Calculated properties

Within LDA, gamma titanium monoaluminide is found to have a density of states within about 0.2 eV of the Fermi level of 0.871 states/eV per atom and a mean Fermi velocity of 3.789 10⁵ m/s.

Within r2SCAN, tetragonal hafnium silicon telluride (P4/nmm) is found to have a density of states within about 0.2 eV of the Fermi level of 0.178 states/eV per atom.

trigonal CoIr₂ (P3̄m1) (+3% biaxial strain in the (0001) plane, other dimensions held) was studied in PBEsol, where its density of states within about 0.2 eV of the Fermi level equals 1.158 states/eV per atom, its mean Fermi velocity equals 4.233 10⁵ m/s, its spin polarisation near the Fermi level equals -21.17 %, its largest spin moment on one atom equals 1.690 μB, its energy relative to the unstrained cell equals 54.58 meV/atom and its mean in-plane stress, positive in tension equals 21.01 GPa.

Within r2SCAN, SrCd2Ga2 (I4/mmm) is found to have a density of states within about 0.2 eV of the Fermi level of 0.325 states/eV per atom.

rhombohedral elemental antimony (R3̄m) (at 1.5 GPa) was studied in PBE (remark: doubtful), where its density of states within about 0.2 eV of the Fermi level equals 0.075 states/eV per atom.

Within r2SCAN, trigonal TaSiC₂ (P3m1) is found to have a density of states within about 0.2 eV of the Fermi level of 0.450 states/eV per atom, a mean Fermi velocity of 3.400 10⁵ m/s, a Drude plasma energy (mean over directions) of 3.740 eV, a Drude plasma energy (in the basal plane) of 3.805 eV, a Drude plasma energy (along c) of 3.606 eV and a resistivity times mean free path, ρλ (mean over directions) of 14.52 10⁻¹⁶ Ω m².

trigonal Ga₄As₃Sb (P3m1) (on the lattice of Al4As3Sb) was studied in PBEsol, where its density of states within about 0.2 eV of the Fermi level equals 0.028 states/eV per atom.

Within PBE, tetragonal NaAlSi (P4/nmm) is found to have a density of states within about 0.2 eV of the Fermi level of 0.137 states/eV per atom.

tetragonal VNbC (I4̄m2) was studied in r2SCAN, where its density of states within about 0.2 eV of the Fermi level equals 0.822 states/eV per atom, its Drude plasma energy (mean over directions) equals 3.343 eV, its Drude plasma energy (in the basal plane) equals 3.604 eV, its Drude plasma energy (along c) equals 2.749 eV, its resistivity times mean free path, ρλ (mean over directions) equals 11.55 10⁻¹⁶ Ω m² and its resistivity times mean free path, ρλ (in the basal plane) equals 10.01 10⁻¹⁶ Ω m².

BaMg2Si2 (I4/mmm) was studied in r2SCAN, where its density of states within about 0.2 eV of the Fermi level equals 0.170 states/eV per atom.

Within PBE, Ti2CGe MAX phase (P63/mmc) (+2% biaxial strain in the (0001) plane) is found to have a density of states within about 0.2 eV of the Fermi level of 0.407 states/eV per atom.

Within rev-vdW-DF2, L21 ScPd₂Al is found to have a density of states within about 0.2 eV of the Fermi level of 0.485 states/eV per atom and a mean Fermi velocity of 6.318 10⁵ m/s.

cubic LaAg (Pm3̄m) was studied in PBEsol, where its density of states within about 0.2 eV of the Fermi level equals 1.071 states/eV per atom, its mean Fermi velocity equals 4.671 10⁵ m/s, its shear modulus (Hill average) equals 13.82 GPa, its Young's modulus (Hill average) equals 38.39 GPa, its elastic constant C11 equals 65.70 GPa and its elastic constant C12 equals 53.60 GPa. In the lab, it shows a C11 of 60.3 GPa (270 K, elastic constant measurement) and a C12 of 43.2 GPa (270 K, elastic constant measurement).

Within RPBE, cubic zirconium(III) nitride is found to have a density of states within about 0.2 eV of the Fermi level of 0.339 states/eV per atom and a mean Fermi velocity of 10.12 10⁵ m/s.

Within LDA, fluorite-type platinum dialuminide (at 3 GPa) is found to have a density of states within about 0.2 eV of the Fermi level of 0.382 states/eV per atom and a mean Fermi velocity of 10.05 10⁵ m/s.

Within r2SCAN, rock-salt ScS (Fm-3m) is found to have a density of states within about 0.2 eV of the Fermi level of 0.515 states/eV per atom, a mean Fermi velocity of 7.505 10⁵ m/s, a Drude plasma energy (mean over directions) of 6.681 eV and a resistivity times mean free path, ρλ (mean over directions) of 8.688 10⁻¹⁶ Ω m².

Within r2SCAN, tetragonal NbZr₂CN₂ (I4mm) is found to have a density of states within about 0.2 eV of the Fermi level of 0.295 states/eV per atom.

Within PBEsol, a trigonal TiCuAl₃(112̄0) slab (P3m1) (4.2 Å film) is found to have a density of states within about 0.2 eV of the Fermi level of 0.776 states/eV per atom.

Within LDA, LiNiBC (P4/nmm) is found to have a density of states within about 0.2 eV of the Fermi level of 0.589 states/eV per atom.

Hf3ZrN4 (Pm-3m) was studied in PBE, where its density of states within about 0.2 eV of the Fermi level equals 0.304 states/eV per atom.

Within r2SCAN, NbMo3 (P2/m) is found to have a density of states within about 0.2 eV of the Fermi level of 0.469 states/eV per atom, a mean Fermi velocity of 7.529 10⁵ m/s, a shear modulus (Hill average) of 106.8 GPa, a Young's modulus (Hill average) of 280.1 GPa, a Drude plasma energy (mean over directions) of 7.499 eV and a resistivity times mean free path, ρλ (mean over directions) of 7.978 10⁻¹⁶ Ω m².

Within r2SCAN, trigonal WAlN₂ (P3m1) is found to have a density of states within about 0.2 eV of the Fermi level of 0.650 states/eV per atom, a mean Fermi velocity of 2.417 10⁵ m/s, a Drude plasma energy (mean over directions) of 3.411 eV, a Drude plasma energy (in the basal plane) of 3.215 eV, a Drude plasma energy (along c) of 3.773 eV and a resistivity times mean free path, ρλ (mean over directions) of 11.87 10⁻¹⁶ Ω m².

tetragonal cobalt monoaluminide (P4/mmm) (on the lattice of TaAl) was studied in PBE, where its density of states within about 0.2 eV of the Fermi level equals 1.831 states/eV per atom, its mean Fermi velocity equals 2.092 10⁵ m/s, its spin polarisation near the Fermi level equals -69.60 %, its largest spin moment on one atom equals 1.329 μB, its Drude plasma energy (mean over directions) equals 5.081 eV and its Drude plasma energy (in the basal plane) equals 4.754 eV.

Within revPBE, δ′-NbN (P63/mmc) (at 4 GPa) is found to have a density of states within about 0.2 eV of the Fermi level of 0.206 states/eV per atom and a mean Fermi velocity of 4.458 10⁵ m/s.

Within revTPSS, rock-salt ScSb (Fm-3m) is found to have a density of states within about 0.2 eV of the Fermi level of 0.176 states/eV per atom, a mean Fermi velocity of 7.041 10⁵ m/s, a shear modulus (Hill average) of 38.91 GPa, a Young's modulus (Hill average) of 98.53 GPa, an elastic constant C11 of 171.2 GPa and an elastic constant C12 of 19.70 GPa.

Within r2SCAN, hexagonal TaMoN₂ (P6₃/mmc) is found to have a density of states within about 0.2 eV of the Fermi level of 0.249 states/eV per atom.

Within r2SCAN, Ga2PAs (R-3m) (on the lattice of Al2PAs) is found to have a density of states within about 0.2 eV of the Fermi level of 0.444 states/eV per atom and a mean Fermi velocity of 8.199 10⁵ m/s.

Within LDA, tetragonal WIr₂Al (P4/mmm) is found to have a density of states within about 0.2 eV of the Fermi level of 0.247 states/eV per atom and a mean Fermi velocity of 7.777 10⁵ m/s.

Within SCAN, hexagonal ZrHfC₂ (P6̄m2) is found to have a density of states within about 0.2 eV of the Fermi level of 0.135 states/eV per atom.

fcc copper (-2.25% biaxial strain in the (001) plane, other dimensions held) was studied in LDA, where its density of states within about 0.2 eV of the Fermi level equals 0.269 states/eV per atom, its mean Fermi velocity equals 11.65 10⁵ m/s, its Drude plasma energy (mean over directions) equals 9.735 eV, its Drude plasma energy (in the basal plane) equals 9.732 eV, its Drude plasma energy (along c) equals 9.740 eV and its resistivity times mean free path, ρλ (mean over directions) equals 6.099 10⁻¹⁶ Ω m². In the lab, unstrained Cu (Fm-3m) shows a plasma energy of 8.88 eV (Drude fit to measured dielectric function) and a plasma energy of 9.3 eV (optical constants).

a B2 CoTi(110) slab (Pm3̄m) (6.3 Å film) was studied in PBE (remark: doubtful), where its density of states within about 0.2 eV of the Fermi level equals 0.753 states/eV per atom and its spin polarisation near the Fermi level equals 3.24 %.

Ni3Si (Pm-3m) was studied in LDA+SOC (remark: doubtful: the average over energy may be far from the value at the Fermi level itself, and can even change the other way), where its density of states within about 0.2 eV of the Fermi level equals 0.553 states/eV per atom.